Computed values

[r2SCAN shifted to the HSE06 gap] monoclinic Rb2K2Sb2O5 (space group Cm): RI at 589 nm (vibration direction 18° from a) = 1.76, principal index of refraction at λ = 589 nm with vibration direction 26° from c = 1.84, n (E ∥ b, λ = 589 nm) = 1.85
[r2SCAN+rVV10 shifted to the HSE06 gap] C18H8F2S2 (space group P21/c): n (E ∥ b, λ = 589 nm) = 1.84, RI at 589 nm (vibration direction 22° from a) = 2.19, principal index of refraction at λ = 589 nm with vibration direction 24° from c = 2.42
[r2SCAN+U shifted to the HSE06 gap] trigonal NiTiAsO6 (space group P-31c): n(E ⊥ c) at 589 nm = 1.81, refractive index n in the crystallographic c direction at λ = 589 nm = 0.61
[r2SCAN shifted to the HSE06 gap] Rb2Zn3O4 (space group C2/c): RI at 589 nm (vibration direction 34° from a) = 1.88, n (E ∥ b, λ = 589 nm) = 1.88, principal index of refraction at λ = 589 nm with vibration direction 45° from c = 1.89
[r2SCAN+rVV10 shifted to the HSE06 gap] monoclinic barium lanthanum uranium arsenide Ba3La2UAs6 (space group C2/m): RI at 589 nm (vibration direction 9° from a) = 3.30, n (E ∥ b, λ = 589 nm) = 3.74, 589 nm index of refraction with vibration direction nearly normal to (001) = 3.38
[r2SCAN+U shifted to the HSE06 gap] monoclinic CrSbO5 (space group C2/c): principal index of refraction at λ = 589 nm with vibration direction 12° from c = 2.07, RI at 589 nm (vibration direction 35° from a) = 2.22, n (E ∥ b, λ = 589 nm) = 2.24
[r2SCAN shifted to the HSE06 gap] trigonal lead tin tungsten oxide PbSnWO6 (space group P-31c): n(E ⊥ c) at 589 nm = 2.32, refractive index n in the crystallographic c direction at λ = 589 nm = 2.31
[r2SCAN+rVV10 shifted to the HSE06 gap] TlCeCuSe3 (space group Cmcm): real part of the refractive index for E ∥ a at 589 nm = 3.96, n (E ∥ b, λ = 589 nm) = 3.32, refractive index n in the crystallographic c direction at λ = 589 nm = 4.18
[r2SCAN+U shifted to the HSE06 gap] monoclinic KFe2(PO4)2 (space group P21/c): real part of the refractive index for E ∥ a at 589 nm = 1.82, n (E ∥ b, λ = 589 nm) = 1.84, n(589 nm, E ⊥ ab) = 1.84
[r2SCAN shifted to the HSE06 gap + SOC] guanajuatite (Bi2Se3): real part of the refractive index for E ∥ a at 589 nm = 4.72, n (E ∥ b, λ = 589 nm) = 4.95, refractive index n in the crystallographic c direction at λ = 589 nm = 5.04
[r2SCAN+rVV10 shifted to the HSE06 gap] NaCa2ScBr8 (space group P2/m): principal index of refraction at λ = 589 nm with vibration direction 31° from c = 1.85, RI at 589 nm (vibration direction 30° from a) = 1.88, n (E ∥ b, λ = 589 nm) = 1.89
[r2SCAN+rVV10 shifted to the HSE06 gap] C6H3ClN2O5 (space group P21): principal index of refraction at λ = 589 nm with vibration direction 53° from c = 1.70, n (E ∥ b, λ = 589 nm) = 2.05, RI at 589 nm (vibration direction 31° from a) = 2.31
[r2SCAN+rVV10 shifted to the HSE06 gap] triclinic KCmCl4 (space group P-1): refractive index at 589 nm in a direction 26° from the b axis = 1.73, RI at 589 nm (vibration direction 35° from a) = 1.75, refractive index n in the crystallographic c direction at λ = 589 nm = 1.77
[r2SCAN+rVV10 shifted to the HSE06 gap] tetragonal francium ytterbium chloride Fr2YbCl4 (space group I4/mmm): n(E ⊥ c) at 589 nm = 1.71, refractive index n in the crystallographic c direction at λ = 589 nm = 1.70
[r2SCAN shifted to the HSE06 gap] monoclinic ordered PbZr0.6Ti0.4O3 (space group Cm): principal index of refraction at λ = 589 nm with vibration direction 6° from c = 2.39, 589 nm index of refraction with vibration direction approximately normal to (100) = 2.47, n (E ∥ b, λ = 589 nm) = 2.47 [experiment: PbZr0.6Ti0.4O3 (alloy, R3m): refractive index = 2.45 (film, at 800 nm, ellipsometry)]
[r2SCAN+rVV10 shifted to the HSE06 gap] orthorhombic potassium gold iodide K4AuI3 (space group Cmmm): real part of the refractive index for E ∥ a at 589 nm = 1.91, n (E ∥ b, λ = 589 nm) = 1.91, refractive index n in the crystallographic c direction at λ = 589 nm = 1.92
[r2SCAN+rVV10 shifted to the HSE06 gap] monoclinic sodium lead neptunium selenide Na2Pb3NpSe6 (space group C2/m): RI at 589 nm (vibration direction 20° from a) = 3.18, refractive index at 589 nm in a direction 5° from the b axis = 3.26, principal index of refraction at λ = 589 nm with vibration direction 38° from c = 3.47
[r2SCAN shifted to the HSE06 gap] CmBO3 (space group Pnma): real part of the refractive index for E ∥ a at 589 nm = 1.86, n (E ∥ b, λ = 589 nm) = 1.92, refractive index n in the crystallographic c direction at λ = 589 nm = 1.92
[r2SCAN shifted to the HSE06 gap] orthorhombic potassium aluminum boride KAlB14 (space group Imma): real part of the refractive index for E ∥ a at 589 nm = 2.99, n (E ∥ b, λ = 589 nm) = 3.11, refractive index n in the crystallographic c direction at λ = 589 nm = 2.95
[r2SCAN shifted to the HSE06 gap] tetragonal CsNi(CN)2Br (space group I4/mmm): n(E ⊥ c) at 589 nm = 1.82, refractive index n in the crystallographic c direction at λ = 589 nm = 1.90
[r2SCAN shifted to the HSE06 gap] trigonal silver tantalum tungsten oxide AgTaWO6 (space group P-31c): n(E ⊥ c) at 589 nm = 2.41, refractive index n in the crystallographic c direction at λ = 589 nm = 2.33
[r2SCAN+rVV10 shifted to the HSE06 gap] rhombohedral SrZnSbBr (space group R-3m): n(E ⊥ c) at 589 nm = 3.12, refractive index n in the crystallographic c direction at λ = 589 nm = 2.86
[r2SCAN shifted to the HSE06 gap] tetragonal calcium aluminum tantalum oxide Ca2AlTaO6 (space group I4/m): n(E ⊥ c) at 589 nm = 2.00, refractive index n in the crystallographic c direction at λ = 589 nm = 2.02
[r2SCAN shifted to the HSE06 gap] monoclinic copper indium hafnium selenide CuInHfSe3 (space group P21/m): RI at 589 nm (vibration direction 19° from a) = 3.47, principal index of refraction at λ = 589 nm with vibration direction 41° from c = 3.75, n (E ∥ b, λ = 589 nm) = 3.83